r²SCAN+rVV10 run on Rb6GaAs3 (P2_1/m) finished: energy of formation = -0.56 eV/atom
r2SCAN meta-GGA run on Ba2Al2Te5 (Pc) finished: volume = 37.2 Å³/atom
r2SCAN meta-GGA run on LiSrP (P63/mmc) finished: energy above hull = 0.0 meV/atom, cohesive energy = 3.41 eV/atom, density = 3.13 g/cm³
RPA@r²SCAN run on V5W2 (R-3m) finished: energy of formation = -0.04 eV/atom
r2SCAN meta-GGA run on RbHg(HF2)F4 (P-1) finished: volume = 14.7 Å³/atom
r²SCAN+U run on CdCrF6 (R-3) finished: bulk modulus = 24 GPa
r²SCAN+rVV10 run on SrBi3O4Cl3 (I4mm) finished: distance to the next valence band = 0.72 eV
r2SCAN meta-GGA run on Al3PAs2 (I-4m2) finished: volume = 22.0 Å³/atom
r²SCAN+rVV10 run on BeCdSn2As4(2 1 1) surface (I-4) finished: surface energy = 0.84 J/m2
r2SCAN meta-GGA run on Ti4CdC2P (P-6m2) finished: phonon-limited resistivity at 300 K = 29.0 μΩ cm
r2SCAN meta-GGA run on BaAu2F12 (P-43m) finished: energy of formation = -1.68 eV/atom
HSE06 hybrid DFT run on cubic spinel AgIn5S8 (F-43m), F_S, at (0.87, 0.87, 0.87) on a 16e lattice site finished: transition level above valence band (+1/0) = 0.94 eV, transition level below conduction band (+1/0) = 0.01 eV
HSE06 hybrid DFT run on Ra2ScTaO6 (Fm-3m) finished: theoretical least direct gap = 4.70 eV, theoretical band gap with spin-orbit coupling = 4.55 eV, theoretical least direct gap with spin-orbit coupling = 4.55 eV
HSE06 hybrid DFT run on CoCuAs (F-43m) finished: theoretical band gap = 0.00 eV
r2SCAN meta-GGA run on V4WRu (Cmmm) finished: colour CIELAB (L*) = 83, colour CIELAB (a*) = -3, colour CIELAB (b*) = 4, colour CIELAB (C*) = 5
r2SCAN meta-GGA run on U2O2Te(1 0 3) surface (I4/mmm), outermost layer O, subsurface U finished: surface energy = 0.68 J/m2
r2SCAN meta-GGA run on La3ScO6 (Cmc2_1) finished: elastic constant (C11) = 187 GPa, elastic constant (C12) = 71.8 GPa, elastic constant (C13) = 82.7 GPa, elastic constant (C22) = 179 GPa, elastic constant (C23) = 75.3 GPa, elastic constant (C33) = 243 GPa
r2SCAN meta-GGA run on BaNi12B6 (R-3m) finished: highest mode slope = 2.3 cm-1/GPa, highest mode Gruneisen parameter = 0.67, least Gruneisen parameter of modes from 50 cm-1 = 0.2, bulk modulus = 173 GPa
r²SCAN+rVV10 run on Ga2PbAt6 (R3) finished: volume = 42.9 Å³/atom
r²SCAN+U run on Mg2CrV3O11 (P-1) finished: theoretical band gap = 2.44 eV
an optimally tuned hybrid run on MgAl2S4 (Pnma) finished: theoretical band gap = 4.85 eV; vs measured: optical gap 4.33 eV (at 13 K, by optical absorption, on a single crystal)
HSE06 hybrid DFT run on Ge3Se4O2 (P1) finished: density = 4.446 g/cm³, mean distance to the nearest neighbour = 2.035 Å, lattice constant a = 5.963 Å, lattice constant b = 6.032 Å, lattice constant c = 6.769 Å, mean distance from O to its 2 nearest neighbours = 1.773 Å
DFT-LDA run on Sr2RhCoSi2 (P-4m2), biaxially strained by +1.2% in the (001) plane finished: density of states within about 0.2 eV of the Fermi level = 0.559 states/eV per atom
r2SCAN meta-GGA run on Y12Ru6Bi (Im-3) finished: electrons outside the atoms per formula unit = 0.77